Calculations on BaHf(BO₃)₂ (R3̄c) with PBEsol (remark: with most of the surface rearranged) yield a mean surface energy of the equilibrium shape of 0.68 J/m², a share of the equilibrium shape on its main form of face of 55 %, a flatness of the equilibrium shape of 1.19, an elongation of the equilibrium shape of 1, a sphericity of the equilibrium shape of 0.92 and a formation energy of a 5 nm particle of -2.946 eV per atom. With r2SCAN+rVV10, we obtain for Sc₃AsTe₃ (P2₁/m) (remark: without LO-TO splitting) a highest zone-center phonon frequency of 274 cm⁻¹. Calculations on a MoSi₂N₄/WSTe heterobilayer with HSE06 with r2SCAN's spin-orbit shift yield a calculated lower sheet's gap of 1.65 eV and a calculated upper sheet's gap of 2.40 eV. With r2SCAN+rVV10, we obtain for P6/mmm LaCu2(0001) on P-3m1 Ag2BaS2(0001) (remark: this method failed a lab check: work of separation) a work of separation of 1.81 J/m². Calculations on MnRhIr₆ (Fmmm) with MACE-MPA-0 (machine-learned potential) yield a volume of 14 Å³ per atom. With r2SCAN, we obtain for BaMg₉Au₂ (I4₁/amd) a reflectance (450 nm) of 70 %, a reflectance (550 nm) of 69 %, a reflectance (633 nm) of 72 % and a reflectance (650 nm) of 73 %. With HSE06, we obtain for ZrAt₂ (P6₃/mmc) a calculated band gap of 0.6 eV. Calculations on Fr2NbOF5 (I4mm) with BLYP yield a calculated smallest direct gap of 4.563 eV. Calculations on Bi3TeO7 (C2221) with r2SCAN (remark: has imaginary modes) yield a most imaginary phonon frequency of -643 cm-1. With r2SCAN + spin-orbit coupling, we obtain for conduction-band electrons in LaTaO₄ (Pbca) a Seebeck coefficient at 900 K (doping 1e+18 per cm³) of -643 μV/K, a Seebeck coefficient at 900 K (doping 1e+19 per cm³) of -444 μV/K, a Seebeck coefficient at 900 K (doping 1e+20 per cm³) of -246 μV/K and a Seebeck coefficient at 900 K (doping 1e+21 per cm³) of -65 μV/K. Experiment gives TiTe2 (P-3m1) a bulk modulus of 28.6 GPa (1T, CdI2-type trigonal, powder, high-pressure synchrotron XRD). Calculations on 1T-TiTe₂ with r2SCAN+rVV10 yield a bulk modulus of 31 GPa. With BEEF-vdW, on RPBE's structures, we obtain for the Ni₃IrAs₄Se₄(100) surface (P1) (slab: large) an adsorption energy of H by BEEF-vdW of -0.02 eV, an adsorption energy of S by BEEF-vdW of 0.18 eV and an adsorption energy of H less that of S by BEEF-vdW of -0.20 eV. With r2SCAN+rVV10, we obtain for MoSe₂ (0001)/InVO₄ (010) a work of separation of 0.285 J/m², a shortest distance across of 3.07 Å and an interface dipole of -1.42 eV. With r2SCAN, we obtain for TiTaCu (P4/nmm) (on the lattice of TiWCu) a mean distance to the nearest neighbour of 2.629 Å and a mean distance from the Ta site to its 14 nearest neighbours of 2.922 Å. With r2SCAN, we obtain for the Sr₂Ag₅Cd₅(013) surface (Pmmm) a surface energy of 0.8 J/m². Calculations on Sr on In's site in zinc-blende InAs (F-43m) (in the growth that favours it most) with r2SCAN+rVV10 with HSE06 band edges yield a formation energy with Fermi level in mid gap of 2.25 eV.